First-principles data

| Formula | Space group | Case | Method | Remark | Result | measured |
|---|---|---|---|---|---|---|
| rhombohedral La1 O3 Sc1 | R-3c | n-type conduction | HSE06 with spin–orbit coupling | - | thermoelectric power at 300 K and a carrier density of 1e+18 cm⁻³ -499 μV/K; thermoelectric power at 300 K and a carrier density of 1e+19 cm⁻³ -304 μV/K; thermoelectric power at 300 K and a carrier density of 1e+20 cm⁻³ -137 μV/K; thermoelectric power at 300 K and a carrier density of 1e+21 cm⁻³ -68 μV/K | - |
| triclinic As2 Pd1 Rb4 S8 | P-1 | - | r2SCAN+rVV10 | - | bulk modulus B 16 GPa | - |
| CrTaO4 | C2/m | - | r2SCAN+U | - | bulk modulus B 189 GPa | CrTaO4 (alloy, P42/mnm): bulk modulus 181 GPa |
| monoclinic C17H15BrO4 | Pc | - | r2SCAN+rVV10 | - | average QTAIM charge of C 0.22 e; average QTAIM charge of H 0.06 e; average QTAIM charge of O -1.17 e; average QTAIM charge of Br -0.05 e | - |
| Cu2InAlO4 | P2/m | - | PBEsol | - | calculated min. direct gap 1.160 eV | - |
| weberite-type Pr3NbO7 (101) surface | - | terminated by a half-occupied layer of O over O and O, from the bulk band edges | HSE06 | 4f levels left out | E_vac − E_VBM 6.98 eV | - |
| triclinic C20H14N4 | P-1 | - | HSE06 | - | calculated bandgap 2.67 eV | - |
| tetragonal Ca4 Cl1 K1 Sb3 Se4 Y3 Zr1 | P4/nmm | - | LDA | - | V/N 25.6 Å³/atom | - |
| triclinic Nb2 O4 Ti1 | P1 | - | r2SCAN+U | - | max. atomic moment 1.07 μ_B; saturation magnetization 0.00 T | - |
| rhombohedral La1 Sc1 Se2 | R3m | - | r2SCAN | - | unscreened free-electron (Drude) plasma energy 2.13 eV; minimum unscreened plasma energy over polarizations 1.68 eV; position of the lowest plasmon resonance 10.26 eV; negative of the ratio of the real to the imaginary part of the permittivity at 633 nm 0.35; solar absorptivity of the opaque material 53 %; T_vis of a 10 nm film 72 % | - |
| orthorhombic Cu1 K2 S2 Se2 V1 | Fdd2 | - | r2SCAN | - | V/N 26.5 Å³/atom | - |
| tetragonal Ga7 Pt1 Sr2 | P-4m2 | - | r2SCAN | - | Re εr at 633 nm wavelength -0.29; dielectric loss factor ε″ at 633 nm wavelength 29 | - |
| dittmarite-type NH4CoPO4·H2O | - | - | r2SCAN+U+rVV10 | - | average Bader volume per N atom 16.5 Å^3; average Bader volume per H atom 2.2 Å^3; average Bader volume per Co atom 9.3 Å^3; average Bader volume per P atom 2.8 Å^3; average Bader volume per O atom 14.8 Å^3 | - |
| tetragonal Nb1 Rh2 Si1 | P4/mmm | - | r2SCAN | - | unscreened free-electron (Drude) plasma energy 5.22 eV; minimum unscreened plasma energy over polarizations 4.76 eV; position of the lowest plasmon resonance 21.43 eV; solar absorptivity of the opaque material 44 %; T_vis of a 10 nm film 23 %; width of the photon-energy range with hyperbolic dispersion 0.00 eV | - |
| wurtzite MgTe | - | - | diffusion Monte Carlo on cohesion (with LDA's fixed nodes) | - | DMC cohesive energy 3.09 eV per atom | MgTe (phase not stated): cohesive energy 132 kcal/mol (four-coordinate structure) |
| tetragonal Np1 O4 Pa1 | P4/mmm | - | r2SCAN | - | Pa local moment 0.26 μ_B; Np local moment 3.23 μ_B | - |
| SrGa2Ge2O8 | P21/c | Mg on Ga's site, site 4e at 0.43 0.08 0.73 | HSE06 | - | ε(0/-) − Ev 1.22 eV; Ec − ε(0/-) 3.93 eV | - |
| orthorhombic C3 Cd1 N6 Zn2 | F222 | - | r2SCAN+rVV10 | - | density 3.61 g/cm³; energy above the convex hull of competing phases 33 meV per atom; cohesive energy per atom 4.80 eV per atom | - |
| Ta3Sn on c-BN(001) | - | - | r2SCAN with HSE06 band edges | this method failed its lab check | barrier height ΦBn 3.44 eV; barrier height ΦBp 2.34 eV | - |
| cubic Cu4 Hf1 Ni1 | F-43m | - | r2SCAN | - | bulk modulus B 172 GPa | - |
| orthorhombic Bi2 Ca1 Sr1 Zn1 | Cmc21 | p-type carriers | r2SCAN with spin–orbit coupling | The undoped crystal's own electrons and holes change the coefficient by 10 μV/K or more up to 10¹⁹ per cm³ at 300 K, up to 10²⁰ at 600 K and up to 10²⁰ at 900 K, and the second set's often at heavier doping and lower temperature too. Those values, of which some even have their sign reversed, hang on the overlap, and on giving electrons and holes the same relaxation time. r2SCAN can close a real gap. HSE06 gives these bands no gap | thermoelectric power at 300 K and a carrier density of 1e+18 cm⁻³ -8 μV/K; thermoelectric power at 300 K and a carrier density of 1e+19 cm⁻³ -1 μV/K; thermoelectric power at 300 K and a carrier density of 1e+20 cm⁻³ 44 μV/K; thermoelectric power at 300 K and a carrier density of 1e+21 cm⁻³ 16 μV/K | - |
| amorphous Bi58Al34Nb8 oxide | - | - | r2SCAN+rVV10 | a learned potential made the glass | density 6.752 g/cm³; Young modulus 60.897 GPa; mean cation coordination number 4.820; mean bond length 2.100 Å; formation energy per atom (E_form) -2.102 eV per atom | - |
| La2Pd3Ga4Al | P-4m2 | - | r2SCAN | - | Ga 4s PDOS per atom integrated over occupied states 1.1; gallium 4s band centre (filled states only, Fermi level at zero) -6.51 eV; Ga 4p PDOS per atom integrated over occupied states 2.1; gallium 4p band centre (filled states only, Fermi level at zero) -2.60 eV; Al 3p PDOS per atom integrated over occupied states 2.1; aluminum 3p band centre (filled states only, Fermi level at zero) -3.29 eV | - |
| tetragonal Ga4 Sc1 V2 | I4/mmm | - | r2SCAN | - | V quadrupolar coupling magnitude 6.07 MHz; highest NQR transition frequency for V 1.30 MHz; zz component of the Ga electric-field-gradient tensor in its principal axis system -7.04 ×10²¹ V/m²; asymmetry parameter of the electric field gradient at Ga 0.05; Ga quadrupolar coupling magnitude 29.1 MHz; highest NQR transition frequency for Ga 14.6 MHz | - |
| wurtzite ZnO | - | +3% shear strain between [0001] and [11-20] | PBEsol | without LO-TO splitting | highest-frequency Γ mode without LO–TO splitting 532 cm^-1 | ZnO (P63mc): highest zone-centre phonon 552 cm⁻¹ (the silent B1 mode, at 10 K, by inelastic neutron scattering, on a single crystal) |
| orthorhombic KCO2H | Cmcm | +2% biaxial strain in the (100) plane | r2SCAN | - | threshold energy for strong absorption (10 per micrometer) 5.981 eV; reflectivity at 589 nm 4.645 %; n(589 nm) 1.550; Im(ñ) at 589 nm 0.000; n(193 nm) 1.974; Im(ñ) at 193 nm 0.637 | - |
| tetragonal Ca1 F6 Na1 V1 | P42nm | - | r2SCAN+U | - | E above hull 21 meV per atom; density 3.05 g/cm³ | - |
| cubic Ba1 Bi1 Mg1 O6 Sr1 | F-43m | - | r2SCAN | - | net magnetization 0.10 μB/atom | - |
| La4Sn2N | I4/mmm | - | r2SCAN | - | bare plasma frequency ωpl 2.22 eV; Fermi velocity vF (rms) 2.98 ×10⁵ m/s; ρ0λ product 31.9 ×10⁻¹⁶ Ω m²; minimum unscreened plasma frequency 2.20 eV; max. plasma freq. 2.23 eV; best-axis ρλ 30.3 ×10⁻¹⁶ Ω m² | - |
| CsAuIn2S4 | P-3m1 | - | r2SCAN+rVV10 | - | rigidity modulus 15 GPa; Young modulus 40 GPa | - |
| triclinic Bi8 F6 Ti1 (10-1) surface | P1 | - | r2SCAN | - | surface formation energy 0.12 J/m² | - |
| F-43m BP(111)B/F-43m GaN(111)A interface, coincidence cell 3 | - | - | r2SCAN+rVV10 | - | ideal work of separation 4.66 J/m²; min. cross-interface atomic distance 1.72 Å; interface dipole energy 0.52 eV | - |